Calculated properties

- orthorhombic PtK₂ (Pnma, No. 62), temperature: 600: PET-OMAD, anharmonic (SCPH), on a structure that the potential relaxed and DFT didn't vibrational entropy at 600 K by SCPH in a learned potential 204.9 J/(mol K), temperature from which it is stable by SCPH in a learned potential 0.0 K
- LiAlSiO4 (I-4), temperature: 300: PET-MAD, anharmonic (SCPH), at 300 K, on a structure that the potential relaxed and DFT didn't volume at 300 K by SCPH in a learned potential 11.74 Å³ per atom, vibrational entropy at 300 K by SCPH in a learned potential 94.5 J/(mol K); vs experiment: LiAlSiO4 (Pna21): volume 11.54 Å³/atom (diffraction); LiAlSiO4 (β-eucryptite): standard entropy 104 J/(mol K) (298 K)
- Zr3Nb2Ge3B (P63/mcm): PBEsol, quasi-harmonic to first order, at constant pressure, with the electrons' part, if any heat capacity at constant pressure at 300 K by PBEsol 204.3 J/(mol K)
- half-Heusler CoNbSb (F4̄3m, No. 216): PET-OMAD-S (machine-learned potential) lowest optical phonon at the zone centre (negative if imaginary) 192.3 cm⁻¹, mean linear thermal expansion coefficient at 300 K 11.60 10⁻⁶/K, mean Grüneisen parameter at 300 K 2.341, heat capacity at constant pressure at 300 K 72.72 J/(mol K), entropy at 298.15 K 103.50 J/(mol K)
- K2BaS2O8 (R-3m): a learned potential, harmonic, on a structure that the potential relaxed and DFT didn't ratio of the lowest phonon gap's upper edge to its lower (1 if there is no gap) by a learned potential 1.89, zero-point energy by a learned potential 82.7 meV per atom, vibrational entropy at 298 K by a learned potential 290 J/(mol K)
- monoclinic AlNaSi₃O₈ (C2, No. 5), element: Na: a learned potential, harmonic, at constant volume, on a structure that the potential relaxed and DFT didn't harmonic heat capacity at 298 K by a learned potential 202 J/(mol K); vs experiment: AlNaSi3O8 (albite, P-1): heat capacity 49 cal/(mol K) (298 K)
- scheelite-type BaMoO4 (I41/a), at 12 GPa: PET-OMAD-S (machine-learned potential) lowest optical phonon at the zone centre (negative if imaginary) 57.73 cm⁻¹, mean linear thermal expansion coefficient at 300 K 6.288 10⁻⁶/K, mean Grüneisen parameter at 300 K 0.919, heat capacity at constant pressure at 300 K 114.12 J/(mol K), entropy at 298.15 K 135.84 J/(mol K); vs experiment: BaMoO4 (I41/a) at ambient pressure: linear thermal expansion coefficient 8.53 10⁻⁶/K (powder, 298 to 1273 K, high-temperature X-ray diffraction), heat capacity 114.7 J/(mol K) (298 K), standard entropy 142 J/(mol K) (precipitated)
- hexagonal Zr₃N (P6₃/mmc, No. 194): PET-OMAD, quasi-harmonic to first order, at constant pressure (on a structure that the potential relaxed and DFT didn't) heat capacity at constant pressure at 300 K by a learned potential 88.0 J/(mol K)
- hexagonal GeSi (P6₃mc, No. 186), temperature: 300: self-consistent phonons (a learned potential corrected by r2SCAN, on DFT's structure as the potential relaxed it when warm) vibrational entropy at 300 K by SCPH in a potential corrected to r2SCAN 49.8 J/(mol K), temperature from which it is stable by SCPH in a potential corrected to r2SCAN 0.0 K, anharmonicity σ, without zero-point motion, at 300 K by SCPH in a potential corrected to r2SCAN 0.14
- cubic K₃CsBr₄ (Pm3̄m, No. 221): PET-OMAD-S (machine-learned potential) mean linear thermal expansion coefficient at 300 K 42.69 10⁻⁶/K, mean Grüneisen parameter at 300 K 1.659, heat capacity at constant pressure at 300 K 209.84 J/(mol K), entropy at 298.15 K 426.16 J/(mol K)
- guyanaite (chromium(III) oxyhydroxide) (CrO(OH)) (Pmn2₁, No. 31): harmonic phonons (r2SCAN+U, with PBEsol+U's Born charges) vibrational entropy at 298 K by r2SCAN+U 41.2 J/(mol K), lowest phonon among the waves that double the cell (negative if imaginary) by r2SCAN+U 150 cm⁻¹, ratio of the lowest phonon gap's upper edge to its lower (1 if there is no gap) by r2SCAN+U 1.6, highest phonon at Γ without the LO shift by r2SCAN+U 2427 cm⁻¹, most imaginary phonon (negative, or 0 if there is none) by r2SCAN+U 0 cm⁻¹, lowest optical phonon at Γ (negative if imaginary) by r2SCAN+U 223 cm⁻¹
- tetragonal Ga₃Sb₂As (I4̄m2, No. 119): PET-OMAD-S (machine-learned potential) lowest optical phonon at the zone centre (negative if imaginary) 53.10 cm⁻¹, mean linear thermal expansion coefficient at 300 K 6.163 10⁻⁶/K, mean Grüneisen parameter at 300 K 0.660, heat capacity at constant pressure at 300 K 142.62 J/(mol K), entropy at 298.15 K 223.56 J/(mol K)